Simulation summary

The (11-20) surface of InSbTe2 (R3m) (10.7 Å film) was studied in DFT-PBEsol (remark: doubtful: the gap is so narrow that the bands may be crossed or inverted), where its calculated Eg^dir equals 0.234 eV.

Within DFT-HSE06, CaBi2O6 (P-31m) (biaxially strained by +1% in the (10-10) plane) (remark: doubtful: two programs disagree under PBEsol) is found to have a calculated Eg^dir of 3.012 eV.

SrCu2SiS4 (I-42m) (biaxially strained by +2.4% in the (001) plane) was studied in SOGGA, where its calculated Eg^dir equals 1.156 eV. Experiment gives unstrained SrCu2SiS4 (P31) a smallest direct gap of 3.4 eV (powder, diffuse reflectance).

Within DFT-r2SCAN, the (11-20) surface of NaLiBe2P2 (P-3m1) (5.5 Å film) is found to have a calculated Eg^dir of 1.865 eV.

Within HISS, Ti3HfSSe7 (Cm) (lattice fixed to that of Sn3HfSSe7) (remark: doubtful: the cells may differ in a second way, such as a distortion that only some of them made, so their differences needn't come from the stated change) is found to have a calculated Eg^dir of 1.279 eV.

tetragonal TlInTe2 was studied in HSE06@PBE, where its calculated Eg^dir equals 1.099 eV.

thortveitite-type Mg2As2O7 (C2/m) was studied in DFT-r2SCAN, where its calculated Eg^dir equals 4.167 eV.

a (010)-oriented Hg2SeTe surface (Pmn21) (9.0 Å thick film) was studied in GW (G0W0 from PBE), where its calculated Eg^dir equals 1.251 eV.